Computed values

Task: estimate the GW (G₀W₀@r²SCAN) result for fresnoite-type Ba2TiGe2O8 (P4bm).
Answer: computed band gap 6.29 eV

Q: What does DFT-HSE06 give for Ag2MgAl2Se5 (P2_1)?
A: The computed band gap is 2.70 eV.

Q: What does DFT-HSE06 give for SrGaSi (I4_1md)?
A: The computed band gap is 0.00 eV.

Task: estimate the DFT-HSE06 result for CsZn2SbBr8 (R-3).
Answer: computed band gap 3.50 eV

Q: What does DFT-HSE06 give for La6Pt4CuAuIn6 (P-62m)?
A: The computed band gap is 0.00 eV.

Task: estimate the GW (G₀W₀@r²SCAN) result for Zn3Sn2O7 (Cmc2_1).
Answer: computed band gap 3.35 eV

Q: What does DFT-HSE06 give for NiRuPt14 (Amm2)?
A: The computed band gap is 0.00 eV.

Task: estimate the DFT-HSE06 result for C18H10BrFNNiS10 (P1).
Answer: computed band gap 0.83 eV

Q: What does PBEsol+DMFT give for Mn4Pt2CuAg (C222) ((001) plane strained biaxially by +3%, remaining dimensions unchanged)?
A: The computed band gap is 0.00 eV.

Task: estimate the DFT-HSE06 result for trigonal Mg3Sb2 (+1.5% axial strain in the [0001] direction).
Answer: computed band gap 0.64 eV
Experimentally, unstrained Mg3Sb2 (α, P-3m1) has a band gap of 0.82 eV (298 K).

Q: What does DFT-HSE06 give for FeGeF6 (P-1)?
A: The computed band gap is 3.56 eV.

Q: What does DFT-HSE06 give for ScCuAl2 (P4/mmm)?
A: The computed band gap is 0.00 eV.

Q: What does HISS give for alpha′-Ag3In (Pm-3m)?
A: The computed band gap is 0.00 eV.

Task: estimate the DFT-HSE06 result for SrAlGeO3(BO3) (R-3).
Answer: computed band gap 5.70 eV

Q: What does GW (G₀W₀@r²SCAN) give for Bi2TeS2 (R3m)?
A: The computed band gap is 1.17 eV.

Task: estimate the DD-r²SCANH with spin-orbit coupling result for TaSbO4 (I4_1/amd).
Answer: computed band gap 3.10 eV
As measured, TaSbO4 (phase not stated) has a band gap of 3.7 eV (powder).

Task: estimate the mBJ result for KRhSe2 (R-3m) (lattice fixed to that of RbRhSe2).
Answer: computed band gap 1.50 eV

Q: What does optB88-vdW give for 3C-SiC (F-43m)?
A: The computed band gap is 1.55 eV.
In the lab, SiC (F-43m) shows a band gap of 2.4 eV (3C, 300 K).

Task: estimate the DFT-HSE06 result for NiInO3 (R3c).
Answer: computed band gap 0.00 eV

Q: What does DFT-HSE06 give for MnAs2O4 (P4_2/mbc)?
A: The computed band gap is 3.32 eV.

Q: What does DFT-HSE06 give for ordered PbTe0.5Se0.5 (R-3m)?
A: The computed band gap is 1.00 eV.
In experiments on PbTe0.5Se0.5 (alloy, Fm-3m), the band gap is 0.3 eV (300 K, optical gap).

Q: What does PBEsol+SOC give for LaCo2Zn2 (I4/mmm) (on the lattice of LaPt2Zn2)?
A: The computed band gap is 0.00 eV.

Task: estimate the DFT-HSE06 result for C11H11N3O2S (P-1).
Answer: computed band gap 4.24 eV

Q: What does DFT-HSE06 give for HoICl2 (C2/m) (remark: 4f levels left out)?
A: The computed band gap is 4.46 eV.